DFT results

Ba2ScRuO6 (space group Fm-3m) by DFT-r2SCAN → isochoric heat capacity (50 K) 34 J/(mol K), isochoric heat capacity (100 K) 91 J/(mol K), isochoric heat capacity (200 K) 167 J/(mol K), isochoric heat capacity (298 K) 203 J/(mol K), isochoric heat capacity (600 K) 235 J/(mol K), isochoric heat capacity (1000 K) 244 J/(mol K)
Sc5Hf3N8 (space group R-3m) by DFT-r2SCAN → isochoric heat capacity (50 K) 29 J/(mol K), isochoric heat capacity (100 K) 101 J/(mol K), isochoric heat capacity (200 K) 232 J/(mol K), isochoric heat capacity (298 K) 304 J/(mol K), isochoric heat capacity (600 K) 371 J/(mol K), isochoric heat capacity (1000 K) 389 J/(mol K)
trigonal cadmium(II) oxide (CdO) (space group P3m1) by DFT-r2SCAN → isochoric heat capacity (50 K) 14.0 J/(mol K), isochoric heat capacity (100 K) 23.2 J/(mol K), isochoric heat capacity (200 K) 36.4 J/(mol K), isochoric heat capacity (298 K) 42.6 J/(mol K), isochoric heat capacity (600 K) 47.8 J/(mol K), isochoric heat capacity (1000 K) 49.2 J/(mol K) [measured: CdO (Fm-3m): heat capacity = 43.4 J/(mol K) (298.15 K, evaluated compilation)]
GdBi2O4I (space group P4/mmm) by DFT-r2SCAN → isochoric heat capacity (50 K) 56.0 J/(mol K), isochoric heat capacity (100 K) 99.2 J/(mol K), isochoric heat capacity (200 K) 150.4 J/(mol K), isochoric heat capacity (298 K) 172.8 J/(mol K), isochoric heat capacity (600 K) 192.0 J/(mol K), isochoric heat capacity (1000 K) 196.8 J/(mol K)
tetragonal EuSr₃Cl₈ (space group I4/mmm) by r2SCAN+rVV10 → isochoric heat capacity (50 K) 109 J/(mol K), isochoric heat capacity (100 K) 215 J/(mol K), isochoric heat capacity (200 K) 274 J/(mol K), isochoric heat capacity (298 K) 287 J/(mol K), isochoric heat capacity (600 K) 296 J/(mol K), isochoric heat capacity (1000 K) 299 J/(mol K)
β-hafnium nitride iodide (HfNI) by r2SCAN+rVV10 → isochoric heat capacity (50 K) 20.4 J/(mol K), isochoric heat capacity (100 K) 39.0 J/(mol K), isochoric heat capacity (200 K) 54.9 J/(mol K), isochoric heat capacity (298 K) 63.0 J/(mol K), isochoric heat capacity (600 K) 71.1 J/(mol K), isochoric heat capacity (1000 K) 73.5 J/(mol K)
petzite (AuAg₃Te₂) by DFT-r2SCAN → isochoric heat capacity (50 K) 101.4 J/(mol K), isochoric heat capacity (100 K) 132.6 J/(mol K), isochoric heat capacity (200 K) 145.2 J/(mol K), isochoric heat capacity (298 K) 147.6 J/(mol K), isochoric heat capacity (600 K) 149.4 J/(mol K), isochoric heat capacity (1000 K) 149.4 J/(mol K)
rhombohedral CrAg₆F₁₂ (space group R-3) by DFT-r2SCAN → isochoric heat capacity (50 K) 148 J/(mol K), isochoric heat capacity (100 K) 272 J/(mol K), isochoric heat capacity (200 K) 388 J/(mol K), isochoric heat capacity (298 K) 428 J/(mol K), isochoric heat capacity (600 K) 462 J/(mol K), isochoric heat capacity (1000 K) 469 J/(mol K)
pyrochlore lutetium stannate (Lu2Sn2O7) by DFT-r2SCAN → isochoric heat capacity (50 K) 41 J/(mol K), isochoric heat capacity (100 K) 96 J/(mol K), isochoric heat capacity (200 K) 172 J/(mol K), isochoric heat capacity (298 K) 212 J/(mol K), isochoric heat capacity (600 K) 255 J/(mol K), isochoric heat capacity (1000 K) 267 J/(mol K) [measured: heat capacity = 212.4 J/(mol K) (powder, 298.15 K, adiabatic calorimetry)]
AgSeF6 (space group Fm-3m) by DFT-r2SCAN → isochoric heat capacity (50 K) 58.4 J/(mol K), isochoric heat capacity (100 K) 110.4 J/(mol K), isochoric heat capacity (200 K) 160.0 J/(mol K), isochoric heat capacity (298 K) 179.2 J/(mol K), isochoric heat capacity (600 K) 193.6 J/(mol K), isochoric heat capacity (1000 K) 197.6 J/(mol K)
orthorhombic calcium thioaluminate (CaAl2S4) (space group Fddd) by DFT-r2SCAN → isochoric heat capacity (50 K) 30.8 J/(mol K), isochoric heat capacity (100 K) 78.4 J/(mol K), isochoric heat capacity (200 K) 129.5 J/(mol K), isochoric heat capacity (298 K) 149.8 J/(mol K), isochoric heat capacity (600 K) 168.0 J/(mol K), isochoric heat capacity (1000 K) 172.2 J/(mol K)
tetragonal CaNa₂P₄O₁₂ (space group P4/nbm) by DFT-r2SCAN → isochoric heat capacity (50 K) 44 J/(mol K), isochoric heat capacity (100 K) 125 J/(mol K), isochoric heat capacity (200 K) 241 J/(mol K), isochoric heat capacity (298 K) 310 J/(mol K), isochoric heat capacity (600 K) 407 J/(mol K), isochoric heat capacity (1000 K) 446 J/(mol K)